Simulation summary

Formula & Symmetry & Method & V(300 K) [Å³/atom] & Crystal density (300 K) [g/cm³] & Static bulk modulus B$_0$ [GPa] & Bulk modulus at 0 K [GPa] & Bulk modulus at 300 K [GPa] & C$_p$(300 K) [J/(mol K)] & measured \\
\hline
Zn2SeS & P3m1 & r2SCAN & 21.33 & 4.71 & 71 & 70 & 69 & 93.2 & - \\
hexagonal MoSe$_8$W$_3$ & P$\bar{6}$m2 & r²SCAN+rVV10 & 20.82 & 8.50 & 39 & 38 & 36 & 277 & - \\
double perovskite Ba$_2$CaO$_6$Te & - & r2SCAN & 15.06 & 5.93 & 118 & 114 & 111 & 204 & density = 6.04 g/cm³ (perovskite-type, X-ray density) \\
zinc-blende InAs & F-43m & r²SCAN+rVV10 & 28.29 & 5.57 & 60 & 59 & 59 & 47.6 & volume = 27.79 Å³/atom (diffraction), density = 5.66 g/cm³ (300 K), bulk modulus = 57.9 GPa (from measured elastic constants), heat capacity = 47.8 J/(mol K) (sphalerite, 298.2 K) \\
orthorhombic FeB (iron monoboride) & Cmcm & r2SCAN & 8.15 & 6.79 & 254 & 246 & 242 & 37.0 & FeB (Pnma): volume = 8.23 Å³/atom (300 K, diffraction), bulk modulus = 248 GPa (powder, X-ray diffraction in a diamond anvil cell to 24 GPa), heat capacity = 50.21 J/(mol K) (298.15 K); FeB (orthorhombic, Pnma): density = 6.73 g/cm³ (theoretical density) \\
B1 hafnium carbide (HfC) & - & r2SCAN & 12.59 & 12.56 & 245 & 241 & 239 & 38.2 & density = 12.3 g/cm³ (rocksalt, 298 K), bulk modulus = 241 GPa (298 K), heat capacity = 36.2 J/(mol K) (ceramic) \\
orthorhombic CaIrO$_3$ (calcium iridate) & Cmcm & r2SCAN & 11.42 & 8.15 & 177 & 172 & 169 & 99.0 & volume = 11.34 Å³/atom (diffraction), bulk modulus = 181 GPa (single crystal, single-crystal compression to 8 GPa) \\
tetragonal Ag$_2$Ge$_2$Sr & I4/mmm & r2SCAN & 21.88 & 6.81 & 69 & 67 & 64 & 126.0 & volume = 21.49 Å³/atom (diffraction) \\
Mg2Mo3O8 & P63mc & r²SCAN+U & 11.08 & 5.36 & 174 & 169 & 168 & 234 & volume = 10.93 Å³/atom (293 K, diffraction) \\
monoclinic LuNiO$_3$ (lutetium nickelate) & P2$_1$/c & r²SCAN+U & 10.41 & 8.99 & 201 & 194 & 191 & 98.5 & volume = 10.31 Å³/atom (diffraction) \\
tetragonal HfGeO$_4$ (hafnium germanate) & I4$_1$/a & r2SCAN & 10.42 & 8.37 & 235 & 230 & 227 & 108.0 & volume = 10.34 Å³/atom (diffraction), bulk modulus = 242 GPa \\
tetragonal O$_4$TaTi & I4$_1$md & r²SCAN+U & 11.50 & 7.05 & 225 & 221 & 220 & 114.0 & - \\